| formula | space group | system | theory | remark | result | experimental value |
|---|---|---|---|---|---|---|
| C₁₈H₉BO₃ | C2/c, no. 15 | - | r²SCAN+rVV10 | - | convex hull distance ΔE_hull 332 meV/atom; atomization energy per atom 5.73 eV per atom; theoretical density 1.62 g/cm³ | - |
| Ni₃Ir | I4/mmm, no. 139 | - | DFT-r2SCAN | metallic, and in good metals electrons carry most of the heat | bulk modulus divided by modulus of rigidity 2.22; longitudinal wave velocity 5.43 km s⁻¹; transverse elastic wave velocity v_t 2.88 km s⁻¹; mean sound speed 3.22 km s⁻¹; T_Debye 423 K; κ_ph,min 1.2 W/(m K) | - |
| NdPt5 | P6/mmm | (10-10) surface, ending in half a plane of NdPt over Pt | DFT-r2SCAN | - | work function Φ 3.42 eV | - |
| HgNiO₂ | R-3m, no. 166 | - | r²SCAN+U | - | electric field gradient V_zz at Ni 0.83 ×10²¹ V/m²; Ni-site field-gradient asymmetry parameter 0.03; magnitude of the Ni quadrupole coupling constant 3.26 MHz; highest ν_NQR(Ni) 1.63 MHz; electric field gradient V_zz at O 12.2 ×10²¹ V/m²; O-site field-gradient asymmetry parameter 0.02 | - |
| CuSnS₃ | R-3, no. 148 | - | r²SCAN+D3(BJ) | - | frequency of the lowest Γ-point optical mode (negative values denote imaginary frequencies) 66.18 cm⁻¹ | - |
| YbHg | Pm-3m | - | DFT-PBEsol | - | V/N 24.6 Å3/atom | volume = 26.05 Å³/atom (diffraction) |
| BaYP₂O₈ | P-3m1, no. 164 | point defect S(P), 1 in 6 | DFT-HSE06 | - | DOS near E_F (about ±0.4 eV) 0.504 states/eV per atom | - |
| RaAcGe₃ | I-42d, no. 122 | - | DFT-HSE06 | - | theoretical density 7.09 g/cm³; formation energy ΔE_cp relative to the most competing phases 51 meV/atom | - |
| cubic BaSnO3 | Pm-3m | - | DFT-r2SCAN | - | directionally averaged high-frequency permittivity 4.30; average static dielectric constant 18.5; mean polar phonon frequency 58 meV; average phonon energy 36 meV | electronic permittivity = 3.39 (cubic perovskite, single crystal), static permittivity = 18 (cubic perovskite) |
| ZnAlON | Pca2₁, no. 29 | conduction electrons | r²SCAN + SOC | - | Seebeck coefficient at 300 K and a carrier concentration of 1e+18 cm⁻³ -343 uV/K; Seebeck coefficient at 300 K and a carrier concentration of 1e+19 cm⁻³ -160 uV/K; Seebeck coefficient at 300 K and a carrier concentration of 1e+20 cm⁻³ -45 uV/K | - |
| film of Ni₃Se₂(01-12) on SrZrN₂(10-14) | - | - | r²SCAN+rVV10 with HSE06 band edges | this method failed a lab check: a barrier's change between two metals on one substrate | barrier height Φ_Bn 0.82 eV; barrier height Φ_Bp 0.33 eV | - |
| Ti₃N₂ | R-3c, no. 167 | on the lattice of Zr3N2 | WC | - | DOS near E_F (about ±0.2 eV) 0.635 states/eV per atom | - |